Calculated properties

[revTPSS] Zr3Al (Pm-3m): rigidity modulus μ of the isotropic aggregate = 59.9 GPa, isotropic Young's modulus = 151 GPa, ν (polycrystalline) = 0.263, elastic stiffness constant C11 = 156 GPa, elastic stiffness constant C12 = 81.6 GPa, elastic stiffness constant C13 = 81.6 GPa; vs experiment: Young's modulus 135 GPa (L1_2)
[vdW-DF2] Ti2GeC MAX phase (P6_3/mmc, hexagonal): rigidity modulus μ of the isotropic aggregate = 87.3 GPa, isotropic Young's modulus = 214 GPa, ν (polycrystalline) = 0.225, elastic stiffness constant C11 = 243 GPa, elastic stiffness constant C12 = 69.8 GPa, elastic stiffness constant C13 = 73.6 GPa
[revPBE+D3] monoclinic magnesium wolframate: rigidity modulus μ of the isotropic aggregate = 63.4 GPa, isotropic Young's modulus = 165 GPa, ν (polycrystalline) = 0.303, elastic stiffness constant C11 = 217 GPa, elastic stiffness constant C12 = 95.2 GPa, elastic stiffness constant C13 = 96.0 GPa
[revPBE] Cr3Si (Pm-3n): rigidity modulus μ of the isotropic aggregate = 151 GPa, isotropic Young's modulus = 374 GPa, ν (polycrystalline) = 0.238, elastic stiffness constant C11 = 465 GPa, elastic stiffness constant C12 = 124 GPa, elastic stiffness constant C13 = 124 GPa; vs experiment: shear modulus 137 GPa, Young's modulus 342 GPa (single crystal, Voigt-Reuss mean of ultrasonic elastic constants), Poisson's ratio 0.286, C11 416 GPa, C12 98.7 GPa
[r2SCAN+rVV10] LiYF4 (I41/a): rigidity modulus μ of the isotropic aggregate = 33.1 GPa, isotropic Young's modulus = 88.5 GPa, ν (polycrystalline) = 0.337, elastic stiffness constant C11 = 129 GPa, elastic stiffness constant C12 = 60.5 GPa, elastic stiffness constant C13 = 67.8 GPa; vs experiment: shear modulus 32 GPa, Young's modulus 75 GPa, Poisson's ratio 0.33 (tetragonal), C11 121 GPa (single crystal), C12 60.9 GPa (ultrasonic), C13 52.6 GPa (tetragonal, single crystal, 298 K)
[rVV10] cubic cadmium difluoride: rigidity modulus μ of the isotropic aggregate = 29.4 GPa, isotropic Young's modulus = 80.7 GPa, ν (polycrystalline) = 0.370, elastic stiffness constant C11 = 172 GPa, elastic stiffness constant C12 = 69.4 GPa, elastic stiffness constant C13 = 69.4 GPa; vs experiment: shear modulus 32.62 GPa (fluorite, 295 K, Hill average of single-crystal constants, ultrasonic pulse), Poisson's ratio 0.36 (fluorite, 295 K, Hill average of single-crystal constants, ultrasonic pulse), C11 182.7 GPa (fluorite, single crystal, 300 K, ultrasonic), C12 66.2 GPa (fluorite, single crystal, 295 K)
[DFT-r2SCAN] Co3Al2Si3O12 (Ia-3d): rigidity modulus μ of the isotropic aggregate = 94.3 GPa, ν (polycrystalline) = 0.282, elastic stiffness constant C11 = 315 GPa, elastic stiffness constant C12 = 119 GPa, elastic stiffness constant C13 = 119 GPa, elastic stiffness constant C33 = 315 GPa
[BEEF-vdW] rock-salt europium sulphide: rigidity modulus μ of the isotropic aggregate = 36.1 GPa, isotropic Young's modulus = 85.9 GPa, ν (polycrystalline) = 0.190, elastic stiffness constant C11 = 119 GPa, elastic stiffness constant C12 = 9.9 GPa, elastic stiffness constant C13 = 9.9 GPa; vs experiment: C11 131 GPa (cubic, 77 K), C12 11 GPa (cubic, 77 K)
[vdW-DF3-opt2] wurtzite beryllium monoxide: rigidity modulus μ of the isotropic aggregate = 158 GPa, isotropic Young's modulus = 382 GPa, ν (polycrystalline) = 0.206, elastic stiffness constant C11 = 442 GPa, elastic stiffness constant C12 = 121 GPa, elastic stiffness constant C13 = 84.6 GPa; vs experiment: shear modulus 162 GPa, Young's modulus 386 GPa (hexagonal, 293 K), Poisson's ratio 0.26 (ceramic, 99.5% BeO), C11 470 GPa (bromellite), C12 126.5 GPa (single crystal, 300 K), C13 88.48 GPa (wurtzite, single crystal, 298 K, adiabatic)